[HSE06] InRh2Fe (P4/mmm, No. 123), [100] axis strained uniaxially by -3% (remark: without LO-TO splitting): top zone-centre optical mode = 264 cm-1
[RPBE] V2AlC MAX phase (P63/mmc): enthalpy of formation = -0.51 eV/atom; vs experimental value: formation enthalpy = -188.3 kJ/mol (298 K, from measured equilibrium temperature)
[r²SCAN] Zn3Ni2Sc3 (P-62m, No. 189) (remark: metallic, and in good metals electrons carry most of the heat): bulk/shear modulus ratio = 2.92, speed of sound (longitudinal) = 4.95 km s⁻¹, speed of sound (transverse waves) = 2.40 km s⁻¹, average sound velocity = 2.70 km s⁻¹, θ_Debye = 316 K, κ_min = 0.84 W/m-K
[SevenNet-l3i5 (machine-learned potential)] Lu2TiO5 (C2/c): incompressibility = 154 GPa
[r2SCAN+SOC] CuTa3 (Pm-3n, No. 223): electronic density of states near the Fermi level (within about 0.4 eV) = 1.092 states/eV per atom
[r²SCAN] ZrHfO4 (Pc, No. 7), (Al_Zr + Si_Hf) complex, alloy with ordered site occupancy (remark: some electrons of Al_Zr–Si_Hf(-2) may be the host's own): (-/2-) CTL above the VBM = 4.37 eV
[r²SCAN] MnMo2B2 (P4/mbm, No. 127), (201) surface plane, top layer B, then Mo: shift of the outer B atoms toward the vacuum, relative to the slab midplane = -0.10 Å
[r2SCAN+rVV10] Au4YP2F (C2/m, No. 12): volume = 19.8 Å³/atom
[GW (G0W0 from r2SCAN)] Li5NCl2 (R-3m): calculated E_g^dir = 4.05 eV, quasiparticle weight at the valence band maximum = 0.75, quasiparticle weight at the conduction band minimum = 0.83
[HSE06] W3Sc2O12 (Pbcn, No. 60): calculated E_g^dir = 5.87 eV, calculated E_g^SOC = 5.76 eV
[r²SCAN] Al8Ir (I4/mmm, No. 139): volume = 15.2 Å³/atom
[r2SCAN+rVV10] AuRbI2Br2 (P21/c, No. 14): energy separation between the two highest valence bands = 0.00 eV
[HSE06] chalcopyrite AlAgSe2, [110] axis strained uniaxially by -1.6%: E_onset (α = 10 μm⁻¹) = 3.906 eV, reflectivity at 589 nm = 18.41 %, index of refraction at 589 nm = 2.503, extinction coefficient k at 589 nm = 0.000, index of refraction at 193 nm = 2.478, extinction coefficient k at 193 nm = 1.624; vs experimental value: unstrained AlAgSe2 (chalcopyrite, I-42d): refractive index = 2.47
[r²SCAN] TlMnSe2O8 (C2/m, No. 12): V_zz at the Tl nucleus = -5.91 ×10²¹ V/m², EFG asymmetry (Tl) = 0.08, V_zz at the Mn nucleus = -6.15 ×10²¹ V/m², EFG asymmetry (Mn) = 0.24, magnitude of e²qQ/h at the Mn site = 49.1 MHz, highest pure quadrupole resonance frequency of manganese = 14.5 MHz
[r²SCAN] Gd2CaK7B15O30 (R32, No. 155): energy above the ground-state hull = 6 meV per atom, cohesive energy of the solid = 6.25 eV/atom, density ρ = 2.71 g/cm3
[r²SCAN] In3Pd4Mg (I4/mmm, No. 139): interband ε_2 at 0.5 eV = 25, interband ε_2 at 0.75 eV = 7.6, interband ε_2 at 1 eV = 3.2, interband ε_2 at 1.25 eV = 1.8, interband ε_2 at 1.5 eV = 1.3, interband ε_2 at 2 eV = 2.7